First-principles data

Within DFT (r2SCAN), ScGaAl2 in P4/mmm is found to have a formation energy of -0.49 eV per atom.
HfN5Y4 in C2/m, #12 was studied in DFT (r2SCAN), where its density equals 7.23 g/cm³, its energy above competing phases equals 3 meV/atom, its cohesive energy equals 6.66 eV/atom and its states at Fermi level equals 0.13 per eV per atom.
Within HISS, GaMgRu in Pmmm, #47 (+2.4% equibiaxial strain in (100)) is found to have a lowest optical phonon at the zone centre (negative if imaginary) of 146.8 cm⁻¹.
S3Se4SiY8 in R-3m, #166 was studied in DFT (r2SCAN), where its volume equals 23.1 Å³ per atom.
The (0001) surface plane of AuCNbTa in R-3m, #166 was studied in DFT (r2SCAN) (remark: on (0001), next to Au), where its barrier to splitting gaseous H2O in r2SCAN equals 1.28 eV, its barrier to splitting adsorbed H2O in r2SCAN equals 1.56 eV, its transition-state energy for splitting H2O in r2SCAN equals 1.28 eV and its energy of H2O's fragments side by side in r2SCAN equals 0.82 eV.
Within revPBE0, silicon phosphide in R-3m, #166 (under 4.5 GPa pressure) is found to have a calculated smallest direct gap of 3.139 eV. In experiments on SiP (Cmc21) at ambient pressure, the band gap is 1.71 eV.
AgBiO(SeO4) in C2/c was studied in r2SCAN shifted to the HSE06 gap + SOC, where its refractive index at 589 nm (at 10° from a) equals 2.16, its refractive index at 589 nm (along b) equals 2.18 and its refractive index at 589 nm (nearly perpendicular to the ab plane) equals 2.72.
TeO3 in R-3c was studied in DFT (r2SCAN), where its mean linear thermal expansion (1000 K) equals 10.4 ppm/K and its mean linear thermal expansion (1300 K) equals 10.5 ppm/K.
Al2SSe2 in Cc, #9 (+0.5% uniaxial strain parallel to [001]) was studied in DFT (PBEsol), where its volume equals 23.7 Å³ per atom.
Zn2NiF6 in C2/m was studied in r2SCAN+U, where its elastic constant (C46) equals 4.2 GPa.
Within r2SCAN+rVV10 shifted to the HSE06 gap, SnGe2Se3 in P21/m is found to have a refractive index at 589 nm (at 22° from c) of 4.56, a refractive index at 589 nm (at 30° from a) of 5.25 and a refractive index at 589 nm (along b) of 5.65.
Within r2SCAN+rVV10, Ba3MnS6U in R-3c, #167 is found to have a vibrational free energy (50 K) of 29 meV/atom, a vibrational free energy (100 K) of 25 meV/atom, a vibrational free energy (200 K) of 4 meV/atom, a vibrational free energy (298 K) of -27 meV/atom, a vibrational free energy (600 K) of -167 meV/atom and a vibrational free energy (1000 K) of -411 meV/atom.
AuFe in R-3m, #166 (AFM, alternating (0001) planes) was studied in DFT (PBEsol), where its density of states within about 0.4 eV of the Fermi level equals 1.027 states/eV per atom, its largest spin moment on one atom equals 2.810 μB and its energy relative to the ferromagnetic start equals 28.70 meV per Fe atom. As measured, AuFe (P4/mmm) has an ordered moment of 2.5 μB (film, for Fe).
BaBr6HgPa in P-31c, #163 was studied in r2SCAN+rVV10, where its nearest neighbours (Pa–Br) equals 2.81 Å, its nearest neighbours (Ba–Br) equals 3.23 Å and its nearest neighbours (Hg–Br) equals 3.52 Å.
CoCu4Ni5 in P4/mmm, #123 (-2.4% uniaxial strain parallel to [100]) was studied in EAM (force field), where its energy relative to the unstrained cell equals 4.685 meV/atom and its uniaxial stress, positive in tension equals -5.763 GPa.
NO2YZr in I2_12_12_1, #24 was studied in hybrid DFT (HSE06), where its longest distance from N to its first shell of neighbours equals 2.325 Å.
Within DFT (r2SCAN), Mg2SnO4 in Imma is found to have a lowest optical phonon at the zone centre (negative if imaginary) of 114.5 cm⁻¹.
Within DFT (r2SCAN), the (010) surface plane of LiNa3O7P2 in C222_1, #20 (terminated by Li over half a layer of Na and 2 O) is found to have a filled surface states above valence top of 0.24 eV and a tensile surface stress averaged over directions of 0.0 N/m.
Within DFT (r2SCAN), the 121Sb Mössbauer spectrum of Sc4SbS3 in P63/mmc is found to have an isomer shift against InSb (Sb) of 1.26 mm/s, a quadrupole coupling (Sb) of 1.64 mm/s, a field gradient Vzz (Sb) of -3.75 ×10²¹ V/m² and a field gradient's asymmetry (Sb) of 0.00.
CuInSe2 in P2/m was studied in r2SCAN+rVV10, where its magnetic moment equals 0.00 μB per atom.
Ba4LuO8Sb in Cmmm, #65 was studied in r2SCAN + SOC, where its valence spin splitting equals 0.00 meV, its valence spin splitting coefficient α equals 0.00 eV Å, its conduction spin splitting equals 0.00 meV and its conduction spin splitting coefficient α equals 0.00 eV Å.
NiO7P2Zn in P2_1/c, #14 was studied in r2SCAN+U, where its electron density of states mass equals 30 m_e, its effective density of conduction states at 300 K equals 4e+21 per cm³, its distance to the next conduction band of its spin equals 0.00 eV, its hole mass equals 6.8 m_e, its hole density of states mass equals 5.7 m_e and its effective density of valence states at 300 K equals 3.5e+20 per cm³.
Ba3Ge4Se in I4/mcm, #140 was studied in DFT (r2SCAN), where its magnetic moment equals 0.00 μB per atom.
Within DFT (r2SCAN), Ti4MnCo in Cmmm is found to have a volume of 14.2 Å³ per atom.